DFT results

DFT-r2SCAN gives Cs5GdO4 (#4) (remark: the magnetic order is undecided) a maximum magnetic moment on an individual atom of 6.80 μ_B, a volume magnetization μ0M of 0.28 T and an energy of the lowest non-ferromagnetic order relative to the ferromagnetic state of 0.0 meV per magnetic atom.
DFT-PBE predicts that PdSnF6 (#148) has a maximum magnetic moment on an individual atom of 1.38 μ_B, a volume magnetization μ0M of 0.00 T and an energy of the lowest non-ferromagnetic order relative to the ferromagnetic state of -14 meV per magnetic atom.
r2SCAN+rVV10 predicts that Eu2Bi2S5 (#164) (remark: the magnetic order is undecided) has a maximum magnetic moment on an individual atom of 6.76 μ_B, a volume magnetization μ0M of 0.70 T, a magnitude of the spin polarization at the Fermi level of 76 % and an energy of the lowest non-ferromagnetic order relative to the ferromagnetic state of 0.0 meV per magnetic atom.
r2SCAN+rVV10 gives MnHf2Te2 (#139) a maximum magnetic moment on an individual atom of 3.79 μ_B, a volume magnetization μ0M of 0.00 T, a magnitude of the spin polarization at the Fermi level of 0.0 % and an energy of the lowest non-ferromagnetic order relative to the ferromagnetic state of -7 meV per magnetic atom.
DFT-r2SCAN predicts that Ti3V2Sn3 (P63/mcm) has a maximum magnetic moment on an individual atom of 1.74 μ_B, a volume magnetization μ0M of 0.00 T, a magnitude of the spin polarization at the Fermi level of 0.0 % and an energy of the lowest non-ferromagnetic order relative to the ferromagnetic state of -187 meV per magnetic atom.
r2SCAN+rVV10 predicts that ZrMn3N (#123) has a maximum magnetic moment on an individual atom of 3.70 μ_B, a volume magnetization μ0M of 0.53 T, a magnitude of the spin polarization at the Fermi level of 13 % and an energy of the lowest non-ferromagnetic order relative to the ferromagnetic state of -149 meV per magnetic atom.
r2SCAN+U predicts that Sr2CrWO6 double perovskite (#87) has a maximum magnetic moment on an individual atom of 2.99 μ_B, a volume magnetization μ0M of 0.00 T and an energy of the lowest non-ferromagnetic order relative to the ferromagnetic state of -15.9 meV per magnetic atom.
DFT-r2SCAN gives BaNb2(CN)6 (#191) (remark: the magnetic order is undecided) a maximum magnetic moment on an individual atom of 0.67 μ_B, a volume magnetization μ0M of 0.17 T, a magnitude of the spin polarization at the Fermi level of 56 % and an energy of the lowest non-ferromagnetic order relative to the ferromagnetic state of -0.2 meV per magnetic atom.
DFT-r2SCAN gives CeAu4Bi (#216) (remark: the magnetic order is undecided) a maximum magnetic moment on an individual atom of 1.08 μ_B, a volume magnetization μ0M of 0.00 T, a magnitude of the spin polarization at the Fermi level of 0.0 % and an energy of the lowest non-ferromagnetic order relative to the ferromagnetic state of -2 meV per magnetic atom.
r2SCAN+rVV10 gives Th3U2Pd2Pt13 (P4/mmm) (remark: the magnetic order is undecided) a maximum magnetic moment on an individual atom of 2.11 μ_B, a volume magnetization μ0M of 0.15 T, a magnitude of the spin polarization at the Fermi level of 86 % and an energy of the lowest non-ferromagnetic order relative to the ferromagnetic state of 0.0 meV per magnetic atom.
DFT-r2SCAN predicts that Mn2Be3Ga (#166) has a maximum magnetic moment on an individual atom of 3.33 μ_B, a volume magnetization μ0M of 0.00 T, a magnitude of the spin polarization at the Fermi level of 0.0 % and an energy of the lowest non-ferromagnetic order relative to the ferromagnetic state of -91 meV per magnetic atom.
DFT-r2SCAN gives MnPdGa4 (P42/mmc) a maximum magnetic moment on an individual atom of 2.67 μ_B, a volume magnetization μ0M of 0.00 T, a magnitude of the spin polarization at the Fermi level of 0.0 % and an energy of the lowest non-ferromagnetic order relative to the ferromagnetic state of -207 meV per magnetic atom.
r2SCAN+rVV10 predicts that MnPtSe3 (#12) has a maximum magnetic moment on an individual atom of 4.18 μ_B, a volume magnetization μ0M of 0.00 T and an energy of the lowest non-ferromagnetic order relative to the ferromagnetic state of -76.5 meV per magnetic atom.
r2SCAN+U gives NiTcO3 (R3c) a maximum magnetic moment on an individual atom of 1.65 μ_B, a volume magnetization μ0M of 0.00 T and an energy of the lowest non-ferromagnetic order relative to the ferromagnetic state of -116 meV per magnetic atom.
DFT-r2SCAN predicts that FeVO3 (R3c) has a maximum magnetic moment on an individual atom of 3.70 μ_B, a volume magnetization μ0M of 0.70 T and a magnitude of the spin polarization at the Fermi level of 100 %. In experiments on FeVO3 (phase not stated), the saturation moment per atom is 0.03 μB (4.2 K, at 11 kG, weak net moment, vibrating coil magnetometer).
DFT-r2SCAN gives Ba2AgRuO5 (#123) a maximum magnetic moment on an individual atom of 1.44 μ_B, a volume magnetization μ0M of 0.00 T and an energy of the lowest non-ferromagnetic order relative to the ferromagnetic state of -119 meV per magnetic atom.
DFT-r2SCAN gives SrAcVTcO6 (C2/m) a maximum magnetic moment on an individual atom of 1.54 μ_B, a volume magnetization μ0M of 0.00 T and an energy of the lowest non-ferromagnetic order relative to the ferromagnetic state of -162 meV per magnetic atom.
r2SCAN+rVV10 gives potassium vanadium trifluoride (#20) a maximum magnetic moment on an individual atom of 2.14 μ_B, a volume magnetization μ0M of 0.00 T and an energy of the lowest non-ferromagnetic order relative to the ferromagnetic state of -121.8 meV per magnetic atom.
r2SCAN+rVV10 gives 2H-niobium disulfide a maximum magnetic moment on an individual atom of 0.42 μ_B, a volume magnetization μ0M of 0.00 T and an energy of the lowest non-ferromagnetic order relative to the ferromagnetic state of -6 meV per magnetic atom.
r2SCAN+U gives CsFeO2 (#122) a maximum magnetic moment on an individual atom of 3.67 μ_B, a volume magnetization μ0M of 0.00 T and an energy of the lowest non-ferromagnetic order relative to the ferromagnetic state of -344 meV per magnetic atom. Experimentally, CsFeO2 (Pbca) has an ordered moment of 3.9 μB (for Fe, neutron powder diffraction).
r2SCAN+rVV10 predicts that Mn2TiO6 (#1) has a maximum magnetic moment on an individual atom of 2.45 μ_B, a volume magnetization μ0M of 0.40 T and an energy of the lowest non-ferromagnetic order relative to the ferromagnetic state of -18 meV per magnetic atom.
DFT-r2SCAN predicts that FeCo3H (#221) has a maximum magnetic moment on an individual atom of 3.09 μ_B, a volume magnetization μ0M of 1.95 T, a magnitude of the spin polarization at the Fermi level of 75 % and an energy of the lowest non-ferromagnetic order relative to the ferromagnetic state of 180 meV per magnetic atom.
DFT-r2SCAN predicts that CaMnO4 (#141) has a maximum magnetic moment on an individual atom of 0.80 μ_B and an energy of the lowest non-ferromagnetic order relative to the ferromagnetic state of 10.5 meV per magnetic atom.
DFT-r2SCAN predicts that RbCrCl3 (#221) has a maximum magnetic moment on an individual atom of 3.54 μ_B, a volume magnetization μ0M of 0.38 T, a magnitude of the spin polarization at the Fermi level of 100 % and an energy of the lowest non-ferromagnetic order relative to the ferromagnetic state of 47 meV per magnetic atom.
DFT-r2SCAN gives gadolinium trihydride (#194) a maximum magnetic moment on an individual atom of 6.81 μ_B, a volume magnetization μ0M of 0.00 T, a magnitude of the spin polarization at the Fermi level of 0.0 % and an energy of the lowest non-ferromagnetic order relative to the ferromagnetic state of -1 meV per magnetic atom.
r2SCAN+rVV10 gives Na2V2OSe2 (#139) a maximum magnetic moment on an individual atom of 1.97 μ_B, a volume magnetization μ0M of 0.00 T and an energy of the lowest non-ferromagnetic order relative to the ferromagnetic state of -347 meV per magnetic atom.
r2SCAN+U gives sodium nickel oxide (#13) a maximum magnetic moment on an individual atom of 1.67 μ_B, a volume magnetization μ0M of 0.00 T and an energy of the lowest non-ferromagnetic order relative to the ferromagnetic state of -1 meV per magnetic atom. Experimentally, NaNiO2 (monoclinic Jahn-Teller distorted layered structure, C2/m) has an ordered moment of 1 μB (powder, for Ni, neutron diffraction).
r2SCAN+U gives MnFeNbO6 (#146) a maximum magnetic moment on an individual atom of 3.97 μ_B, a volume magnetization μ0M of 0.23 T and an energy of the lowest non-ferromagnetic order relative to the ferromagnetic state of -76 meV per magnetic atom.
DFT-r2SCAN predicts that Cs12Cu11O12 (#5) (remark: the magnetic order is undecided) has a maximum magnetic moment on an individual atom of 0.52 μ_B, a volume magnetization μ0M of 0.01 T and an energy of the lowest non-ferromagnetic order relative to the ferromagnetic state of 0.0 meV per magnetic atom.
DFT-r2SCAN predicts that Li3BaZn2 (#164) has a maximum magnetic moment on an individual atom of 0.12 μ_B, a volume magnetization μ0M of 0.04 T and a magnitude of the spin polarization at the Fermi level of 11 %.
DFT-r2SCAN predicts that TlGdCuI5 (#15) (remark: the magnetic order is undecided) has a maximum magnetic moment on an individual atom of 7.00 μ_B, a volume magnetization μ0M of 0.25 T and an energy of the lowest non-ferromagnetic order relative to the ferromagnetic state of 0.0 meV per magnetic atom.
r2SCAN+U predicts that NaFeVO4 (Pc) has a maximum magnetic moment on an individual atom of 3.86 μ_B, a volume magnetization μ0M of 0.00 T and an energy of the lowest non-ferromagnetic order relative to the ferromagnetic state of -36 meV per magnetic atom.